Calculated properties

AgTiWO6 [C2/c] by r2SCAN => Neel temperature 72 K, mean field temperature 114 K, Curie Weiss temperature -96 K, magnon bandwidth 75 meV, fastest magnon speed 61 km/s, slowest magnon speed 19 km/s
rhombohedral nickel carbonate (NiCO₃) [R3̄c, rhombohedral] by r²SCAN+U => Neel temperature 17 K, mean field temperature 25 K, Curie Weiss temperature -9.5 K, magnon bandwidth 7.3 meV, fastest magnon speed 1.7 km/s [experiment: Néel temperature = 25 K]
monoclinic Tl₂VBr₄Cl₂ [C2/m, monoclinic] by r²SCAN+U+rVV10 => Neel temperature 3.9 K, mean field temperature 11 K, Curie Weiss temperature 7.2 K
monoclinic CoHF₃ [P2₁/c, monoclinic] by r²SCAN+U+rVV10 => Neel temperature 8.4 K, mean field temperature 20 K, Curie Weiss temperature -24 K
monoclinic PtAu(SO₄)₂ [C2/m, monoclinic] by r2SCAN => Neel temperature 22 K, mean field temperature 38 K, Curie Weiss temperature -45 K, magnon bandwidth 22 meV, fastest magnon speed 14 km/s, slowest magnon speed 4.8 km/s
tetragonal Rb₃MnBr₅ [I4/mcm, tetragonal] by r²SCAN+U+rVV10 => Neel temperature 1.2 K, mean field temperature 1.7 K, Curie Weiss temperature -1.7 K, magnon bandwidth 0.18 meV, fastest magnon speed 0.15 km/s, slowest magnon speed 0.08 km/s
triclinic NiPS₄ [P1̄, triclinic] by r²SCAN+rVV10 => Neel temperature 22 K, mean field temperature 35 K, Curie Weiss temperature -32 K, magnon bandwidth 25 meV, fastest magnon speed 14 km/s, slowest magnon speed 4.5 km/s
tetragonal Sc₂FeAl₄Si₂ [I4/mmm, tetragonal] by r2SCAN => Neel temperature 249 K, mean field temperature 455 K, Curie Weiss temperature -217 K, magnon bandwidth 341 meV
CrAl [P4/nmm] by r2SCAN (remark: The state that began with all its spins parallel has lost its moments, and lies 138 meV per spin above this order in r2SCAN, which is far less than parallel spins do in the model. So its spins don't follow the model, and none of these values can be relied on) => Neel temperature 1520 K, mean field temperature 2360 K, Curie Weiss temperature -2870 K, magnon bandwidth 647 meV, fastest magnon speed 180 km/s, slowest magnon speed 140 km/s
monoclinic Tl₂AgF₈ [C2/m, monoclinic] by r2SCAN => Neel temperature 29 K, mean field temperature 41 K, Curie Weiss temperature -45 K, magnon bandwidth 22 meV, fastest magnon speed 14 km/s, slowest magnon speed 7.8 km/s
C14H12F2MnO6 [P21/c] by r²SCAN+rVV10 => Neel temperature 7.8 K, mean field temperature 20 K, Curie Weiss temperature -23 K, magnon bandwidth 2.2 meV, fastest magnon speed 1.2 km/s
tetragonal K₄IrO₅ [I4, tetragonal] by r2SCAN => Neel temperature 16 K, mean field temperature 24 K, Curie Weiss temperature -43 K, magnon bandwidth 5.3 meV, fastest magnon speed 3.2 km/s, slowest magnon speed 0.92 km/s
orthorhombic vanadium monoxide (VO) [Pmmn, orthorhombic] by r2SCAN => Neel temperature 777 K, mean field temperature 1220 K, Curie Weiss temperature -1820 K, magnon bandwidth 278 meV, fastest magnon speed 75 km/s
triclinic AgMg(CO₃)₂ [P1̄, triclinic] by r2SCAN => Neel temperature 7.3 K, mean field temperature 14 K, Curie Weiss temperature 5.6 K, magnon bandwidth 13 meV, fastest magnon speed 2.6 km/s, slowest magnon speed 0.50 km/s
triclinic MgNi₂AsO₆ [P1, triclinic] by r²SCAN+U => Neel temperature 90 K, mean field temperature 144 K, Curie Weiss temperature 47 K, magnon bandwidth 92 meV, fastest magnon speed 8.3 km/s, slowest magnon speed 6.5 km/s
monoclinic MgMn₃TiO₈ [C2/m, monoclinic] by r²SCAN+U => Neel temperature 46 K, mean field temperature 99 K, Curie Weiss temperature -21 K, magnon bandwidth 37 meV, fastest magnon speed 2.7 km/s, slowest magnon speed 1.5 km/s
monoclinic KTlMn₂Br₆ [C2/c, monoclinic] by r²SCAN+U+rVV10 => Neel temperature 7.7 K, mean field temperature 41 K, Curie Weiss temperature -44 K
cubic Ba₂CoTeO₆ [Fm3̄m, cubic] by r²SCAN+U => Neel temperature 18 K, mean field temperature 43 K, Curie Weiss temperature -113 K, magnon bandwidth 14 meV, fastest magnon speed 8.6 km/s
monoclinic Sr₂ScWO₆ [P2₁/c, monoclinic] by r²SCAN+U => Neel temperature 14 K, mean field temperature 23 K, Curie Weiss temperature 14 K, magnon bandwidth 21 meV, fastest magnon speed 5.1 km/s, slowest magnon speed 1.7 km/s
tetragonal Rb₂WI₂Cl₄ [I4/mmm, tetragonal] by r²SCAN+U+rVV10 => Neel temperature 21 K, mean field temperature 28 K, Curie Weiss temperature -28 K, magnon bandwidth 7.1 meV, fastest magnon speed 5.8 km/s, slowest magnon speed 4.0 km/s
CaMgMnF6 [P-31c] by r²SCAN+U => Neel temperature 1.2 K, mean field temperature 1.5 K, Curie Weiss temperature -0.64 K, magnon bandwidth 0.17 meV, fastest magnon speed 0.073 km/s
Rb2OsCl5F [I4mm] by r²SCAN+rVV10 => Neel temperature 28 K, mean field temperature 36 K, Curie Weiss temperature -39 K, magnon bandwidth 9.7 meV, fastest magnon speed 6.8 km/s, slowest magnon speed 5.0 km/s
CuRhAsO6 [Cc] by r²SCAN+U (remark: Some of its fitted couplings may be false, so none of these values can be relied on) => Neel temperature 272 K, mean field temperature 406 K, Curie Weiss temperature 123 K
orthorhombic FeGeOSe [Pca2₁, orthorhombic] by r²SCAN+rVV10 => Neel temperature 166 K, mean field temperature 376 K, Curie Weiss temperature -3.1 K, magnon bandwidth 68 meV, fastest magnon speed 11 km/s
Sr4MnTiO8 [Cmmm] by r²SCAN+U => Neel temperature 11 K, mean field temperature 28 K, Curie Weiss temperature -39 K, magnon bandwidth 4.8 meV, fastest magnon speed 2.8 km/s
tetragonal Ti₂FePt [P4/mmm, tetragonal] by r2SCAN (remark: With all its spins parallel, the crystal lies 6.3 meV per spin above this order in r2SCAN, which is far less than in the model. So its spins don't follow the model, and none of these values can be relied on) => Neel temperature 782 K, mean field temperature 1020 K, Curie Weiss temperature 822 K, magnon bandwidth 346 meV
monoclinic gadolinium titanate (Gd₂Ti₂O₇) [C2/m, monoclinic] by r2SCAN => Neel temperature 4.7 K, mean field temperature 10 K, Curie Weiss temperature -10 K, magnon bandwidth 0.74 meV, fastest magnon speed 0.33 km/s, slowest magnon speed 0.07 km/s [experiment: Gd2Ti2O7 (Fd-3m): Néel temperature = 0.97 K (from the heat capacity, on a polycrystal); Gd2Ti2O7 (pyrochlore, Fd-3m): Curie-Weiss temperature = -10 K (magnetic susceptibility)]
orthorhombic potassium strontium hexanitrocuprate(II) (K₂SrCu(NO₂)₆) [Fmmm, orthorhombic] by r²SCAN+U => Neel temperature 2.1 K, mean field temperature 5.1 K, Curie Weiss temperature -5.1 K, magnon bandwidth 2.6 meV, fastest magnon speed 2.1 km/s
CoTa2O6 [P42/mnm] by r²SCAN+U => Neel temperature 0.82 K, mean field temperature 11 K, Curie Weiss temperature -8.5 K [experiment: Néel temperature = 6.6 K]
rhombohedral MnTi(SO₄)₃ [R3c, rhombohedral] by r²SCAN+U => Neel temperature 5.2 K, mean field temperature 7.2 K, Curie Weiss temperature -6.8 K, magnon bandwidth 0.75 meV, fastest magnon speed 0.45 km/s
orthorhombic BaLaCoO₄ [P2₁2₁2₁, orthorhombic] by r²SCAN+U => Neel temperature 14 K, mean field temperature 74 K, Curie Weiss temperature -83 K
monoclinic C₆H₁₆Cl₄MnN₂ [P2₁/m, monoclinic] by r²SCAN+rVV10 => Neel temperature 5.0 K, mean field temperature 13 K, Curie Weiss temperature -13 K, magnon bandwidth 1.4 meV, fastest magnon speed 1.2 km/s, slowest magnon speed 0.22 km/s